We ran HSE06 with spin-orbit coupling on LaPO<sub>4</sub> (lanthanum orthophosphate) in P2<sub>1</sub>/c, #14 (on the r2SCAN structure) and found that its calculated band gap is 7.49 eV. In experiments on it, the optical gap is 8.0 eV (host exciton creation energy near 10 K).